| compound | space group | system | observed | theory | remark | result |
|---|---|---|---|---|---|---|
| tetragonal IrPdSc<sub>2</sub> | P4/mmm, no. 123 | - | - | HISS | - | lowest optical phonon frequency at Γ (imaginary shown as negative) 95.30 cm⁻¹ |
| cubic La<sub>3</sub>O<sub>12</sub>Sc<sub>5</sub> | Ia-3d, no. 230 | - | - | r2SCAN | - | bulk modulus B 135 GPa |
| orthorhombic N<sub>5</sub>PrWZn<sub>3</sub> | Pna2<sub>1</sub>, no. 33 | - | - | r2SCAN | - | crystal density 6.91 g/cm3; energy above the convex hull of competing phases 54 meV/atom |
| Ba2GdAg5Se6 | #12 | - | - | r2SCAN+rVV10 | - | electron DOS mass m<sub>de</sub> 0.83 m_0; effective conduction band density of states (300 K) 1.9e+19 cm^-3; energy separation to the next conduction band of the same spin 0.28 eV; effective mass of holes 0.77 m_0; hole DOS mass m<sub>dh</sub> 0.86 m_0; N<sub>V</sub> (300 K) 2e+19 cm^-3 |
| cubic CSi<sub>7</sub> | P-43m, no. 215 | - | - | HSE06 | - | ε<sub>inf</sub> 11.7; refractive index n 3.42; refractive index anisotropy (Δn) 0.000; sub-bandgap reflectance 0.300; electronic polarizability 25.8 Å³ per formula unit |
| tetragonal GaMnO<sub>6</sub>Ta | P4<sub>2</sub>nm, no. 102 | at 300 K | - | r2SCAN+U | - | frequency at 50% cumulative lattice thermal conductivity 65 cm⁻¹; frequency at 90% cumulative lattice thermal conductivity 211 cm⁻¹ |
| monoclinic Ag<sub>3</sub>Mg<sub>2</sub>O<sub>6</sub>Ru | C2/m, no. 12 | - | - | r2SCAN | - | mean atomic volume 12 Å^3/atom |
| monoclinic Cu<sub>3</sub>PtRh | C2/m, no. 12 | - | - | r2SCAN | - | rhodium site moment 0.21 Bohr magnetons |
| monoclinic Pt<sub>3</sub>RhSn<sub>4</sub> | P2/m, no. 10 | - | - | r2SCAN | - | elastic tensor component C<sub>11</sub> 296 GPa; elastic tensor component C<sub>12</sub> 95.2 GPa; elastic tensor component C<sub>13</sub> 94.7 GPa; elastic tensor component C<sub>22</sub> 187 GPa; elastic tensor component C<sub>23</sub> 136 GPa; elastic tensor component C<sub>33</sub> 186 GPa |
| Ag5BS4 | Pmmn | - | - | r2SCAN | without LO-TO splitting | ω<sub>max</sub>(Γ) 625 cm⁻¹ |
| Na3LiNp2O6 | P-1 | - | - | r2SCAN | - | cohesive energy (E<sub>coh</sub>) 5.22 eV/atom; crystal density 6.52 g/cm3; energy of formation including the spin-orbit interaction -2.673 eV/atom |
| θ-Al2Cu | I4/mcm | - | volume 14.96 Å³/atom (diffraction) | HSE06 | - | mean atomic volume 15 Å^3/atom |
| Cs2AgSbCl6 double perovskite | Fm-3m | on the r2SCAN+rVV10 structure | - | G₀W₀@r2SCAN, plus r2SCAN's shift by spin-orbit coupling | - | calculated E<sub>g</sub> (direct) 3.80 eV |
| monoclinic NiPt<sub>2</sub>Te<sub>6</sub> | C2/m, no. 12 | - | - | r2SCAN+rVV10 | - | resistivity–mean free path product along the worst axis 39.5 ×10⁻¹⁶ Ω m² |
| Rh3InSnSe2 | R-3m | - | - | r2SCAN | - | bare Drude plasma energy 1.74 eV; unscreened plasma energy (minimum over polarisation directions) 1.67 eV; lowest plasmon energy 14.50 eV; solar absorptivity of the opaque material 49 %; VLT (10 nm film) 32 %; width of the hyperbolic frequency range 0.00 eV |
| trigonal CrDyO<sub>6</sub>Te | P-31c, no. 163 | at 600 K | - | r2SCAN+U | - | cubic anharmonic force as a percentage of the harmonic force at classical thermal displacements 19; percentage contribution of four-phonon processes to the scattering of heat-carrying phonons 7; coherence contribution to lattice thermal conductivity in percent 7 |
| rhombohedral F<sub>6</sub>TeZn | R-3, no. 148 | (11-20) slab, terminated by 2 F over F, from the bulk band edges | - | r2SCAN | - | surface IP 7.4 eV |
| Al5P3S3 | Pmm2 | holes | - | HSE06+SOC | - | S at carrier concentration 1e+18 cm⁻³ and T = 300 K 629 μV K⁻¹; S at carrier concentration 1e+19 cm⁻³ and T = 300 K 431 μV K⁻¹; S at carrier concentration 1e+20 cm⁻³ and T = 300 K 235 μV K⁻¹; S at carrier concentration 1e+21 cm⁻³ and T = 300 K 49 μV K⁻¹ |
| orthorhombic Ge<sub>2</sub>N<sub>2</sub>O | Imm2, no. 44 | - | - | r2SCAN | - | √⟨u_a²⟩ of Ge at 298 K 0.056 Å; rms vibrational amplitude of Ge in the b direction at 298 K 0.072 Å; root-mean-square displacement of germanium along the c axis at 298 K 0.064 Å; √⟨u_a²⟩ of O at 298 K 0.105 Å; rms vibrational amplitude of O in the b direction at 298 K 0.072 Å; root-mean-square displacement of oxygen along the c axis at 298 K 0.090 Å |
| hexagonal Bi<sub>2</sub>MgSc<sub>6</sub> | P-62m, no. 189 | - | - | r2SCAN | - | DOS(E<sub>F</sub>) (with SOC) 0.83 per eV per atom |
| HfS<sub>2</sub> (0001)/TiO<sub>2</sub> (101) [I4<sub>1</sub>/amd] interface | - | - | - | r2SCAN+rVV10 | - | interface separation energy 0.27 J/m²; minimum interfacial distance 2.79 Å; interface dipole potential step ΔV -0.05 eV |
| tetragonal AgCd<sub>8</sub>Mg<sub>2</sub> | P4/mmm, no. 123 | (102) slab | - | r2SCAN | - | surface energy σ 0.7 J/m² |
| Ba3Sr3As4P2 | P-62m | - | - | HSE06+SOC | - | σ/τ at zero doping and T = 600 K 0.0010 ×10¹⁸ per Ω m s; σ/τ at zero doping and T = 900 K 0.033 ×10¹⁸ per Ω m s |
| monoclinic Br<sub>8</sub>CsFe<sub>2</sub>Li | C2/m, no. 12 | - | - | r2SCAN+U+rVV10 shifted to the HSE06 gap | - | real part of the refractive index at 589 nm with the electric field 39° off the a axis 1.97; principal refractive index at 589 nm approximately along b* 1.98; n at 589 nm along the indicatrix axis 50° from the crystallographic c axis 2.01 |